Crystal & Symmetry & Case & Theory & Remark & Result & experiment \\
\hline
LaMn4Sb12 & Im-3 & double counting: fixed, kelvin: 600 & PBEsol+DMFT at 600 K with a fixed double counting, paramagnetic & - & charge gap of the paramagnetic DMFT solution 0.0 eV; largest PM-state long-lived site magnetic moment along one axis calculated with DMFT 2.8 μB; largest DMFT instantaneous local moment m_inst along the spin quantisation axis 3.13 μB & - \\
CsSrBr3 & P4/mbm & start: r²SCAN & GW (G0W0@r²SCAN) & - & calculated VBM–CBM gap 7.29 eV & - \\
Zr5FeSn2 & I4/mcm & - & r²SCAN+rVV10 & - & theoretical density 7.34 g cm⁻³; E_hull (compound itself excluded from the hull) 32 meV atom⁻¹; cohesive energy E_c 5.67 eV per atom; D(E_F) 0.74 per eV per atom & - \\
K2NaScSb2 & Ibam & - & HSE06 & - & calculated VBM–CBM gap 1.50 eV & - \\
Li2PdI6 & C2/m & - & r²SCAN+rVV10 & - & static dielectric constant κ 11.0 & - \\
MgMnBi & P21/m & - & r2SCAN & - & largest atomic magnetic moment 3.92 μB; saturation magnetization 0.00 T; absolute DOS spin polarization at E_F 0.0 %; energy by which FM order is favored over the best competing order -7.6 meV per magnetic atom & - \\
cubic BP & - & +2% uniaxial strain parallel to [111] & PBEsol & - & a-axis length 4.546 Å; theoretical density 2.956 g cm⁻³; average nearest-neighbour interatomic distance 1.962 Å; shortest center-to-vertex distance in the P coordination polyhedron 1.962 Å; first-shell P bond distance (max.) 1.987 Å; average Poisson strain -0.176 % & unstrained BP (F-43m): a = 4.538 Å; unstrained BP (cubic, F-43m): density = 2.97 g/cm³ \\
LiAlTiO4 & Imma & (010) surface & r2SCAN & - & surface formation energy 1.73 J/m² & - \\
TiNb3 & P4/mmm & spin-unpolarized & PBE & - & theoretical density 7.58 g cm⁻³; cohesive energy E_c 6.53 eV per atom; D(E_F) 1.80 per eV per atom & - \\
CaGaAl & P-6m2 & - & r2SCAN & - & theoretical density 3.32 g cm⁻³; E_hull (compound itself excluded from the hull) 41 meV atom⁻¹; cohesive energy E_c 3.28 eV per atom; D(E_F) 0.41 per eV per atom & - \\
Nb2Pb2C & P-3m1 & - & r2SCAN & - & volume 20.6 A^3/atom & - \\
lonsdaleite Si & - & (0001) in-plane biaxial strain of +2% & PBEsol & - & volume 20.7 A^3/atom & unstrained Si (Fd-3m): volume = 20.02 Å³/atom (298 K, diffraction) \\
Be2(BO3)Br & R3 & - & r²SCAN+rVV10 & - & volume 14.1 A^3/atom & - \\
LaCd2SbO6 & R3 & - & HSE06 & - & calculated smallest valence-to-conduction band separation at the same k-point 3.29 eV & - \\
LiTlCl2 & Cmcm & - & r2SCAN & - & theoretical density 4.56 g cm⁻³; E_hull (compound itself excluded from the hull) 6 meV atom⁻¹; cohesive energy E_c 3.18 eV per atom & - \\
K2Li2ZrTe4 & C2/m & - & r2SCAN & - & volume 30.4 A^3/atom & - \\
half-Heusler TiCoSb & F-43m & - & PBEsol & - & CBM effective mass 2.03 m₀ & - \\
Os4GeSn3 & R3 & - & PBEsol & - & volume 16.6 A^3/atom & - \\
CuPt & P4/mmm & - & PW91 & doubtful & DOS near E_F (about ±0.4 eV) 0.826 states/eV per atom & - \\
B3P2N & Imm2 & - & GFN1-xTB (tight binding) & - & theoretical Vickers hardness (H_v, empirical model) 25.56 GPa; polycrystalline longitudinal elastic wave velocity v_l 11.87 km/s; shear sound speed (polycrystalline) 7.413 km/s; Debye temperature from elastic constants 1139 K & - \\
BaCaNH & P4/nmm & - & r2SCAN & - & theoretical density 3.91 g cm⁻³; E_hull (compound itself excluded from the hull) 229 meV atom⁻¹; cohesive energy E_c 3.40 eV per atom & - \\
GdCoNi3B & P6/mmm & - & r2SCAN & - & magnetic moment 0.00 μB per atom & - \\
Ni3Pt2Si2S9 & C2/m & - & r2SCAN & - & magnetic moment 0.00 μB per atom & - \\
Pt/Ru(0001) under −1.5% strain at 400 °C and 1000 Pa & - & - & RPBE & - & lowest energy of exchange with the subsurface layer 0.99 eV; activation energy of the reaction between O and H atoms 0.71 eV; OH + H activation energy (E_a) 0.29 eV & - \\
rock salt AlN & - & - & HSE06 & - & magnetic moment 0.00 μB per atom & - \\
antiperovskite K3OBr & - & - & r²SCAN+rVV10 & - & static dielectric constant κ 10.8 & - \\
Mo3O5F & Pmn21 & - & PBE & - & theoretical density 6.26 g cm⁻³; E_hull (compound itself excluded from the hull) 93 meV atom⁻¹; cohesive energy E_c 5.82 eV per atom; D(E_F) 0.37 per eV per atom & - \\
Li3LaI3Br3 & P1 & - & r²SCAN+rVV10 & - & E_form -1.68 eV per atom & - \\
K2Zn2O3 & P21/c & - & r2SCAN & - & magnetic moment 0.00 μB per atom & - \\
K5Na7O6 & P1 & - & r2SCAN & - & theoretical density 2.37 g cm⁻³; E_hull (compound itself excluded from the hull) 47 meV atom⁻¹; cohesive energy E_c 2.83 eV per atom & - \\
PbPtS2 & P4212 & - & r2SCAN & - & magnetic moment 0.00 μB per atom & - \\
SrMg2Si2 & P-3m1 & - & PBE & - & volume 26.2 A^3/atom & - \\